Ba2VO4 in #14
functional: r2SCAN+U
vibrational entropy (50 K): 23.1 J/(mol K)
vibrational entropy (100 K): 67.9 J/(mol K)
vibrational entropy (200 K): 142.1 J/(mol K)
vibrational entropy (298 K): 196.7 J/(mol K)
vibrational entropy (600 K): 305.9 J/(mol K)
vibrational entropy (1000 K): 392.0 J/(mol K)

Ca7CuPt2O12 in C2
functional: r2SCAN
vibrational entropy (50 K): 24 J/(mol K)
vibrational entropy (100 K): 108 J/(mol K)
vibrational entropy (200 K): 299 J/(mol K)
vibrational entropy (298 K): 462 J/(mol K)
vibrational entropy (600 K): 801 J/(mol K)
vibrational entropy (1000 K): 1071 J/(mol K)

AgHg2PO4 in #55
functional: r2SCAN
vibrational entropy (50 K): 44.0 J/(mol K)
vibrational entropy (100 K): 96.8 J/(mol K)
vibrational entropy (200 K): 175.2 J/(mol K)
vibrational entropy (298 K): 231.2 J/(mol K)
vibrational entropy (600 K): 349.6 J/(mol K)
vibrational entropy (1000 K): 444.8 J/(mol K)

zircon-type LuPO4 in #141
functional: r2SCAN
vibrational entropy (50 K): 5.4 J/(mol K)
vibrational entropy (100 K): 23.4 J/(mol K)
vibrational entropy (200 K): 63.6 J/(mol K)
vibrational entropy (298 K): 98.4 J/(mol K)
vibrational entropy (600 K): 179.4 J/(mol K)
vibrational entropy (1000 K): 249.0 J/(mol K)
measured: standard entropy = 99.72 J/(mol K) (298.15 K, adiabatic calorimetry)

Sc2SeO6 in #150
functional: r2SCAN
vibrational entropy (50 K): 5.4 J/(mol K)
vibrational entropy (100 K): 26.1 J/(mol K)
vibrational entropy (200 K): 83.7 J/(mol K)
vibrational entropy (298 K): 139.5 J/(mol K)
vibrational entropy (600 K): 269.1 J/(mol K)
vibrational entropy (1000 K): 377.1 J/(mol K)

Y3AuS6 in #2
functional: r2SCAN
vibrational entropy (50 K): 33 J/(mol K)
vibrational entropy (100 K): 100 J/(mol K)
vibrational entropy (200 K): 221 J/(mol K)
vibrational entropy (298 K): 309 J/(mol K)
vibrational entropy (600 K): 475 J/(mol K)
vibrational entropy (1000 K): 601 J/(mol K)

Mg2InMoO6 in #1
functional: r2SCAN+U
vibrational entropy (50 K): 7 J/(mol K)
vibrational entropy (100 K): 34 J/(mol K)
vibrational entropy (200 K): 106 J/(mol K)
vibrational entropy (298 K): 173 J/(mol K)
vibrational entropy (600 K): 322 J/(mol K)
vibrational entropy (1000 K): 443 J/(mol K)

wolframite-type MnMoO4
functional: r2SCAN+U
vibrational entropy (50 K): 6.0 J/(mol K)
vibrational entropy (100 K): 25.8 J/(mol K)
vibrational entropy (200 K): 72.6 J/(mol K)
vibrational entropy (298 K): 113.4 J/(mol K)
vibrational entropy (600 K): 201.6 J/(mol K)
vibrational entropy (1000 K): 274.2 J/(mol K)
measured: MnMoO4 (monoclinic, C2/m): standard entropy = 136 J/(mol K) (298 K)

CrMoSiO6 in #102
functional: r2SCAN+U
vibrational entropy (50 K): 1.8 J/(mol K)
vibrational entropy (100 K): 15.3 J/(mol K)
vibrational entropy (200 K): 61.2 J/(mol K)
vibrational entropy (298 K): 111.6 J/(mol K)
vibrational entropy (600 K): 235.8 J/(mol K)
vibrational entropy (1000 K): 342.9 J/(mol K)

ZrO2 in #62
functional: r2SCAN
vibrational entropy (50 K): 1.8 J/(mol K)
vibrational entropy (100 K): 9.0 J/(mol K)
vibrational entropy (200 K): 29.7 J/(mol K)
vibrational entropy (298 K): 49.2 J/(mol K)
vibrational entropy (600 K): 93.6 J/(mol K)
vibrational entropy (1000 K): 129.9 J/(mol K)
measured: ZrO2 (phase not stated): standard entropy = 12 cal/(mol K) (298 K)

beta-MoSi2 in #180
functional: r2SCAN
vibrational entropy (50 K): 1.2 J/(mol K)
vibrational entropy (100 K): 9.6 J/(mol K)
vibrational entropy (200 K): 36.0 J/(mol K)
vibrational entropy (298 K): 59.1 J/(mol K)
vibrational entropy (600 K): 106.8 J/(mol K)
vibrational entropy (1000 K): 144.0 J/(mol K)
measured: MoSi2 (I4/mmm): standard entropy = 15.539 cal/(mol K) (298 K)

VAl10 in #227
functional: r2SCAN
vibrational entropy (50 K): 11 J/(mol K)
vibrational entropy (100 K): 60 J/(mol K)
vibrational entropy (200 K): 177 J/(mol K)
vibrational entropy (298 K): 267 J/(mol K)
vibrational entropy (600 K): 447 J/(mol K)
vibrational entropy (1000 K): 584 J/(mol K)

λ-LaBO3
functional: r2SCAN
vibrational entropy (50 K): 6.0 J/(mol K)
vibrational entropy (100 K): 24.5 J/(mol K)
vibrational entropy (200 K): 62.5 J/(mol K)
vibrational entropy (298 K): 92.5 J/(mol K)
vibrational entropy (600 K): 159.5 J/(mol K)
vibrational entropy (1000 K): 217.5 J/(mol K)

Cd2SnGeAs4 in #82
functional: r2SCAN+rVV10
vibrational entropy (50 K): 50.4 J/(mol K)
vibrational entropy (100 K): 121.6 J/(mol K)
vibrational entropy (200 K): 232.0 J/(mol K)
vibrational entropy (298 K): 304.8 J/(mol K)
vibrational entropy (600 K): 440.8 J/(mol K)
vibrational entropy (1000 K): 541.6 J/(mol K)

SrSc2O4 in #63
functional: r2SCAN
vibrational entropy (50 K): 4.9 J/(mol K)
vibrational entropy (100 K): 25.9 J/(mol K)
vibrational entropy (200 K): 81.9 J/(mol K)
vibrational entropy (298 K): 132.3 J/(mol K)
vibrational entropy (600 K): 239.4 J/(mol K)
vibrational entropy (1000 K): 325.5 J/(mol K)

AuCr2Se4 in #227
functional: r2SCAN
vibrational entropy (50 K): 32.9 J/(mol K)
vibrational entropy (100 K): 91.7 J/(mol K)
vibrational entropy (200 K): 186.2 J/(mol K)
vibrational entropy (298 K): 250.6 J/(mol K)
vibrational entropy (600 K): 368.9 J/(mol K)
vibrational entropy (1000 K): 457.1 J/(mol K)

CaY2Te2Se2 in #10
functional: r2SCAN+rVV10
vibrational entropy (50 K): 36.4 J/(mol K)
vibrational entropy (100 K): 106.4 J/(mol K)
vibrational entropy (200 K): 209.3 J/(mol K)
vibrational entropy (298 K): 275.1 J/(mol K)
vibrational entropy (600 K): 394.8 J/(mol K)
vibrational entropy (1000 K): 483.0 J/(mol K)

ScNbO4 in #30
functional: r2SCAN
vibrational entropy (50 K): 3.6 J/(mol K)
vibrational entropy (100 K): 19.8 J/(mol K)
vibrational entropy (200 K): 63.0 J/(mol K)
vibrational entropy (298 K): 102.6 J/(mol K)
vibrational entropy (600 K): 191.4 J/(mol K)
vibrational entropy (1000 K): 264.0 J/(mol K)

Y3Ga5O12 in #230
functional: r2SCAN
vibrational entropy (50 K): 14 J/(mol K)
vibrational entropy (100 K): 74 J/(mol K)
vibrational entropy (200 K): 226 J/(mol K)
vibrational entropy (298 K): 362 J/(mol K)
vibrational entropy (600 K): 660 J/(mol K)
vibrational entropy (1000 K): 902 J/(mol K)

Ba2CeSbO6 in #12
functional: r2SCAN+U
vibrational entropy (50 K): 29 J/(mol K)
vibrational entropy (100 K): 88 J/(mol K)
vibrational entropy (200 K): 189 J/(mol K)
vibrational entropy (298 K): 267 J/(mol K)
vibrational entropy (600 K): 424 J/(mol K)
vibrational entropy (1000 K): 547 J/(mol K)

Sr3Ga2O6 in #139
functional: r2SCAN
vibrational entropy (50 K): 14 J/(mol K)
vibrational entropy (100 K): 65 J/(mol K)
vibrational entropy (200 K): 169 J/(mol K)
vibrational entropy (298 K): 254 J/(mol K)
vibrational entropy (600 K): 427 J/(mol K)
vibrational entropy (1000 K): 562 J/(mol K)

PdGeF6 in #148
functional: r2SCAN
vibrational entropy (50 K): 14.4 J/(mol K)
vibrational entropy (100 K): 49.6 J/(mol K)
vibrational entropy (200 K): 121.6 J/(mol K)
vibrational entropy (298 K): 180.8 J/(mol K)
vibrational entropy (600 K): 304.0 J/(mol K)
vibrational entropy (1000 K): 402.4 J/(mol K)

ZrSnO4 in #65
functional: r2SCAN
vibrational entropy (50 K): 4.8 J/(mol K)
vibrational entropy (100 K): 23.4 J/(mol K)
vibrational entropy (200 K): 68.4 J/(mol K)
vibrational entropy (298 K): 108.6 J/(mol K)
vibrational entropy (600 K): 198.0 J/(mol K)
vibrational entropy (1000 K): 271.2 J/(mol K)

Mg2GaTaN4 in Pmn21
functional: r2SCAN
vibrational entropy (50 K): 6.4 J/(mol K)
vibrational entropy (100 K): 28.0 J/(mol K)
vibrational entropy (200 K): 81.6 J/(mol K)
vibrational entropy (298 K): 131.2 J/(mol K)
vibrational entropy (600 K): 245.6 J/(mol K)
vibrational entropy (1000 K): 341.6 J/(mol K)